First-principles data

- BaYS2F (No. 123), holes: r²SCAN + SOC Seebeck coefficient S at T = 600 K and doping concentration 1e+18 cm⁻³ 580 uV/K, Seebeck coefficient S at T = 600 K and doping concentration 1e+19 cm⁻³ 383 uV/K, Seebeck coefficient S at T = 600 K and doping concentration 1e+20 cm⁻³ 203 uV/K, Seebeck coefficient S at T = 600 K and doping concentration 1e+21 cm⁻³ 104 uV/K
- Cs2TeBr4Cl2 (No. 139): HSE06 hybrid DFT calculated direct band gap 2.99 eV, calculated E_gap with SO coupling 2.52 eV, calculated min. direct gap (incl. SOC) 2.87 eV
- Sc2In3GaN6 (No. 12): DFT (PBEsol) (remark: doubtful) harmonic mean of the directional hole effective masses 0.462 m0
- GaSiO3 (P-31m): r²SCAN+rVV10 calculated density 4.26 g/cc, formation energy with respect to competing phases 45 meV/atom, E_coh per atom 5.75 eV atom⁻¹
- Ta2NbWC3 (No. 160), (11-20) facet, film thickness 7.7 Å: r²SCAN+SOC electron work function 4.0 eV
- Sr2AuIn2 (C2/m): r2SCAN meta-GGA absorption cross section per unit volume of a small sphere in water from 400 to 700 nm 24 μm²/μm³, absorption cross section per unit volume of a small sphere in water from 700 to 1350 nm 7.6 μm²/μm³
- Al2Ga3P3Se3 (No. 6): optB88-vdW electron effective mass m* 0.24 m0
- Pt5Te4 (No. 14): r²SCAN+rVV10 E_form -0.3 eV atom⁻¹
- monoclinic hafnium oxide (No. 14), Ca–Sc defect pair (Ca_Hf–Sc_Hf): PBE0 Eb for Ca_Hf′′ + Sc_Hf′ ⇌ (Ca_Hf-Sc_Hf)′′′ (isolated defects minus complex) -0.34 eV
- CdThBr6 (R-3): r²SCAN+rVV10 nearest-neighbour bond length d(Cd–Br) 2.77 Å, nearest-neighbour bond length d(Th–Br) 2.84 Å
- Mg2IrAl3 (No. 194): r2SCAN meta-GGA nearest-neighbour spacing d(Al–Al) 2.58 Å, nearest-neighbour bond length d(Ir–Al) 2.58 Å, nearest-neighbour bond length d(Mg–Al) 3.00 Å
- ZrTi2Nb (No. 123): r2SCAN meta-GGA bulk modulus K 107 GPa
- ziesite (copper pyrovanadate): r²SCAN+U average volume per atom 13 Å^3/atom [observed: volume 13.30 Å³/atom (diffraction)]
- Sn5W2S13 (No. 149): HSE06+D3 calculated Eg 0.4 eV
- ZnO (P3m1), at 300 K: r2SCAN meta-GGA a-axis lattice thermal conductivity of a single 100 nm grain 19 W/(m·K), b-axis lattice thermal conductivity of a single 100 nm grain 19 W/(m·K), c-axis κph within one 100 nm crystallite 14 W/(m·K)
- BaLaIn2 (No. 123): r2SCAN meta-GGA per-atom electron population of the occupied In(5s) states 1.4, DOS-weighted average of E − EF over occupied In 5s states -5.22 eV, per-atom electron population of the occupied In(5p) states 2.3, DOS-weighted average of E − EF over occupied In 5p states -1.32 eV
- MnIr2Ga8 (No. 12): r2SCAN meta-GGA largest sphere-integrated spin magnetisation 2.03 μ_B
- Rb3TiBr6 (No. 14): r²SCAN+U+rVV10 saturation magnetisation μ_0M_s 0.033 T
- Na2CaI2Br2 (C2/m): HSE06 hybrid DFT calculated direct band gap 4.33 eV, calculated E_gap with SO coupling 3.98 eV, calculated min. direct gap (incl. SOC) 3.98 eV
- ordered In0.5Al0.5N (No. 12): HSE06@PBE calculated Eg 2.7 eV [observed: In0.5Al0.5N (alloy, wurtzite, P63mc): optical gap 2.56 eV (film, sputtered on sapphire, degenerate n-type 10^20-10^21 cm-3, Burstein-Moss shifted)]
- CaCoF4 (I41/a): r²SCAN+U average volume per atom 13 Å^3/atom
- Sn3O(PO4)3 (P21/m): r2SCAN meta-GGA N(EF) including spin-orbit coupling 0.08 per eV per atom
- TiNbCo6 (No. 123): DFT (PBEsol) lowest optical phonon frequency at Γ (imaginary shown as negative) 141.8 cm-1
- ilmenite-type lithium metaarsenate, at T = 600 K: r2SCAN meta-GGA median vg (heat carriers, lowest-κ direction) 2.9 km/s, median lifetime of heat-carrying phonons along the direction of lowest thermal conductivity 5.5 ps
- Ag2MgGeS4 (No. 31): r2SCAN meta-GGA Fröhlich coupling constant α for electrons 0.501, e⁻ polaron binding energy 19 meV, polaron-renormalized electron effective mass 0.26 m0, hole–LO-phonon Fröhlich coupling αh 1.11, binding energy E_pol of a hole polaron 43 meV, hole polaron effective mass 1.3 m0
- Cu2MgSiTeSe3 (No. 8), at T = 300 K: r2SCAN meta-GGA phonon thermal conductivity 4.3 W/(m·K), isotopically pure lattice thermal conductivity 4.4 W/(m·K), lattice thermal conductivity at a grain size of 100 nm 2.1 W/(m·K), phonon thermal diffusivity 2.6 mm²/s, CV/V 1.65 MJ/(m³ K), heat-capacity-weighted relative anharmonic linewidth (% of phonon frequency) 2.2
- ordered Zr0.5Ti0.5O2 (No. 109): r2SCAN meta-GGA hydrostatic pressure coefficient of the energy gap 9.6 meV/GPa, calculated volume deformation potential of the band gap aV -2.05 eV, calculated logarithmic volume derivative of the minimum direct bandgap -2.09 eV, bulk modulus under hydrostatic loading 213 GPa [observed: Zr0.5Ti0.5O2 (columbite-type (alpha-PbO2), disordered cations, Pbcn): bulk modulus 144 GPa (ceramic, 300 K, high-pressure x-ray diffraction)]
- Ta6GaSb (No. 200): r2SCAN meta-GGA lightness (L*) 79, CIELAB a* 0.00, CIELAB b* 3, CIELAB chroma 3
- SrMoF5 (No. 15): r²SCAN+U ratio of bulk to shear moduli (K/G) 2.99, longitudinal speed of sound 5.08 km/s, speed of sound (transverse waves) 2.44 km/s, mean sound speed 2.75 km/s, Debye temperature θD 315 K, minimal lattice thermal conductivity (k_min) 0.82 W/(m·K)
- NaScGe2O6 pyroxene, holes: r²SCAN + SOC Seebeck coefficient S at T = 600 K and doping concentration 1e+18 cm⁻³ 804 uV/K, Seebeck coefficient S at T = 600 K and doping concentration 1e+19 cm⁻³ 605 uV/K, Seebeck coefficient S at T = 600 K and doping concentration 1e+20 cm⁻³ 408 uV/K, Seebeck coefficient S at T = 600 K and doping concentration 1e+21 cm⁻³ 216 uV/K
- Ca4PtAg2 (No. 166): r2SCAN meta-GGA ε1 at 633 nm -6.2, optical dielectric constant (imaginary part, 633 nm) 6.8
- Ta3N5 (tantalum(V) nitride) (No. 63), Sn dopant on a Ta site (Sn_Ta), 8f site at (0, 0.13, 0.56), in equilibrium with the host's decomposition products: r²SCAN with HSE06 band edges ΔHf (EF = E_VBM + Eg/2) 3.58 eV